Computed values

crystal  symmetry  case  observed  theory  volume [Å³/atom]
cubic Ni3In7  No. 229  -  -  r²SCAN  19
monoclinic BiCl (bismuth monochloride)  No. 12  -  -  r2SCAN+rVV10  31
AgTlMnTe2  F222  -  -  MACE-MPA-0 (machine-learned potential)  30
cubic PtNiAl2  No. 221  -  -  EAM (force field)  14
triclinic Ca7GeMo8O32  No. 1  -  -  r2SCANh  13
orthorhombic Ti6Mn5Au  No. 71  -  -  r²SCAN  15
α-Fe2O(PO4)  -  -  Fe2O(PO4) (I41/amd): volume = 11.13 Å³/atom (17 K, diffraction)  r2SCAN+U  11
trigonal Cd2Hg2SeTe3  No. 156  -  -  PET-OMat-S (machine-learned potential)  35
AgZn2GaTe4  I-42m  -  -  r2SCAN+rVV10  29
Li4CuNBrCl  Imm2  +0.5% biaxial strain in the (010) plane  -  GGA-PBEsol  16
monoclinic YInHfTe5  No. 11  -  -  r2SCAN+rVV10  35
tetragonal NaFeCoAs2  No. 119  -  -  r²SCAN  18
U5Ge4  P63/mcm  -  -  r²SCAN  23
tetragonal CdPdF4  No. 140  -  -  r²SCAN  13
triclinic Mo3WO12  No. 1  -  -  PET-OMAD-S (machine-learned potential)  13
ZnIn2S4  R3m  -  volume = 22.90 Å³/atom (diffraction)  r2SCAN+rVV10  23
orthorhombic Ge2N2O  No. 36  ε_[010] = -1%, uniaxial  unstrained Ge2N2O (Cmc21): volume = 13.68 Å³/atom (diffraction)  GGA-PBEsol  14
tetragonal CaBePF  No. 129  -  -  r²SCAN  15
trigonal Hg8Se5Te3  No. 156  -  -  GGA-PBEsol  31
orthorhombic CuAgO  No. 63  -  -  GGA-PBEsol  13
cubic La12Ni6Zn  No. 204  -  -  r²SCAN  28
Hf2Fe2Ir2AlGa  P-4m2  -  -  GGA-PBEsol  14
tetragonal La12ScIn3  No. 123  -  -  r²SCAN  33
tetragonal YAu2Si2  No. 139  -  -  LDA  18
monoclinic PdAu  No. 12  -  -  r2SCAN+D3(BJ)  16
KBaScF6  P-31c  -  -  r²SCAN  19
monoclinic Hf3ZrS8  No. 10  -  -  r²SCAN  22
1T-niobium ditelluride  -  -  NbTe2 (C2/m): volume = 26.20 Å³/atom (diffraction)  HSE06+D3(BJ)  24
monoclinic Pb4Sn4S2Te5Se  No. 10  -  -  r²SCAN  31
cubic MnPdSb6  No. 201  -  -  r2SCAN+rVV10  26
monoclinic Al2Si2O7  No. 12  -  -  r²SCAN  10
triclinic C19H11Cl2MnN3  No. 2  -  -  r2SCAN+rVV10  11